{"compound": "V3AsN", "space_group": "Cmcm", "system": "compare: mixture", "method": "DFT (PBEsol)", "volume in PBEsol [Å³ per atom]": 11.57, "formation energy in PBEsol [eV per atom]": -0.878, "largest moment on an atom in PBEsol [μB]": 0.00}
{"compound": "CsLuO2", "space_group": "I-42d", "method": "r2SCANh", "volume [Å³ per atom]": 22.6}
{"compound": "B4 ZnO", "method": "RPBE", "volume [Å³ per atom]": 12.9, "observed": "volume = 11.90 Å³/atom (298 K, diffraction)"}
{"compound": "YNiGe2", "space_group": "Cmcm", "method": "r2SCAN meta-GGA", "magnetic moment [μB per atom]": 0.00}
{"compound": "hexagonal La2O2S", "system": "+0.75% biaxial strain in the (0001) plane", "method": "PBE0", "calculated band gap [eV]": 4.92}
{"compound": "orthorhombic PdSe2", "space_group": "Pbca", "method": "optB88-vdW", "density [g/cm³]": 6.59, "states at Fermi level [per eV per atom]": 0.15, "observed": "density = 6.77 g/cm³ (distorted pyrite-type orthorhombic)"}
{"compound": "TlAgO2F2", "space_group": "P-1", "method": "r2SCAN meta-GGA", "magnetic moment [μB per atom]": 0.00}
{"compound": "MgCd2ZnSe4", "space_group": "Cm", "method": "DFT (PBEsol)", "volume [Å³ per atom]": 26.1}
{"compound": "LiAlGe", "space_group": "F-43m", "method": "DFT (PBE)", "density [g/cm³]": 3.25, "energy above competing phases [meV/atom]": -106, "cohesive energy [eV/atom]": 3.22}
{"compound": "SrMnCuAs2", "space_group": "I-4m2", "method": "r2SCAN meta-GGA", "volume [Å³ per atom]": 20.6}
{"compound": "TiVFe4", "space_group": "F-43m", "method": "a learned potential, which relaxed it where DFT didn't", "volume, as a learned potential alone relaxes it [Å³ per atom]": 12.57, "formation energy, as a learned potential alone relaxes it [eV per atom]": -0.081, "energy above rivals, as a learned potential alone relaxes it [meV per atom]": 76}
{"compound": "MnVO4", "space_group": "P-1", "method": "r2SCAN+U", "density [g/cm³]": 4.63, "energy above competing phases [meV/atom]": 21}